First ionization potential
- rhodium: 7.46 eV
- palladium: 8.34 eV
- silver: 7.58 eV
- cadmium: 8.99 eV
- indium: 5.79 eV
- tin: 7.34 eV